Reported measurements

When Gd6FeBi2 (P-62m, Z = 1, 135 K, diffraction) is measured, the unit cell volume is 254.3 Å³.

Researchers measured LiNbO3 (R3c, hexagonal axes, Z = 6, stoichiometric composition) and found that its unit cell volume is 318.2 Å³.

Researchers measured In2Pt (Fm-3m, 12 atoms per cell, polycrystal, Guinier powder XRD) and found that its unit cell volume is 258.5 Å³.

When Li5NBr2 (Immm, Z = 2, powder X-ray diffraction) is measured, the unit cell volume is 277.6 Å³.

When SrPdGe3 (BaNiSn3 type, I4mm, 10 atoms per cell, powder, X-ray Rietveld refinement) is measured, the unit cell volume is 205.3 Å³.

When BiSCl (Pnma, Z = 4, diffraction) is measured, the unit cell volume is 304 Å³.

When RuS2 (laurite, Pa-3, Z = 4) is measured, the unit cell volume is 176.9 Å³.

Researchers measured K2MgH4 (I4/mmm, Z = 2, diffraction) and found that its unit cell volume is 221.4 Å³.

When MnBi (NiAs type, P63/mmc, 4 atoms per cell) is measured, the unit cell volume is 97.11 Å³.

Researchers measured Nd2SnS5 (Pbam, Z = 2, single crystal, 293 K, single-crystal X-ray diffraction) and found that its unit cell volume is 342.4 Å³.

When URu2Si2 (body-centred tetragonal, I4/mmm, Z = 2) is measured, the unit cell volume is 163 Å³.

When EuZnSi (P63/mmc, 6 atoms per cell, diffraction) is measured, the unit cell volume is 138.1 Å³.

When MnS (γ, zincite type, P63mc, Z = 2) is measured, the unit cell volume is 88.06 Å³.

Researchers measured InAs (zincblende, F-43m, Z = 4, 293 K) and found that its unit cell volume is 220.3 Å³.

When Bi2SeO2 (I4/mmm, Z = 2, quoted from Boller 1973) is measured, the unit cell volume is 184.9 Å³.

Researchers measured H3C2N2O2 (R-3, hexagonal axes, 324 atoms per cell, 293 K, diffraction) and found that its unit cell volume is 3050 Å³.

When La2C3 (I-43d, 40 atoms per cell, 5 K, neutron powder diffraction) is measured, the unit cell volume is 679.2 Å³.

When CaMgC2O6 (R-3, hexagonal axes, 30 atoms per cell, diffraction) is measured, the unit cell volume is 319.4 Å³.

Researchers measured LaAl3Ni2 (Cmcm, Z = 4, diffraction) and found that its unit cell volume is 409.4 Å³.

When Mn3ZnN (Pm-3m, 5 atoms per cell, 295 K) is measured, the unit cell volume is 59.41 Å³.

Researchers measured Si2H6Se (P43212, 72 atoms per cell, diffraction) and found that its unit cell volume is 1076 Å³.

When Yb2PbAu2 (P42/mnm, Z = 4, 293 K, diffraction) is measured, the unit cell volume is 482.2 Å³.

When ZnTe (sphalerite, F-43m, Z = 4) is measured, the unit cell volume is 227.9 Å³.

Researchers measured Fe4N (γ, Pm-3m, Z = 1, powder, in multiphase product, ammonia at 400 C, X-ray diffraction) and found that its unit cell volume is 54.73 Å³.

When FeBiO3 (R3c, hexagonal axes, 30 atoms per cell, diffraction) is measured, the unit cell volume is 374.5 Å³.

Researchers measured C5H8NO (P-1, Z = 2, 150 K, diffraction) and found that its unit cell volume is 247.5 Å³.

When Na7Al3O8 (P-1, Z = 2, diffraction) is measured, the unit cell volume is 461.9 Å³.

Researchers measured C4H3S (P21/c, Z = 4, 173 K, diffraction) and found that its unit cell volume is 379.1 Å³.

When TaFe2 (P63/mmc, 12 atoms per cell, polycrystal, Guinier powder XRD) is measured, the unit cell volume is 158.8 Å³.

Researchers measured C6H5N3 (P21/m, 28 atoms per cell, 120 K, diffraction) and found that its unit cell volume is 288.8 Å³.

Researchers measured SrPt2Sb2 (CaBe2Ge2 type, P4/nmm, Z = 2) and found that its unit cell volume is 223.8 Å³.

When In5S5Br (Pmn21, Z = 2, diffraction) is measured, the unit cell volume is 525.8 Å³.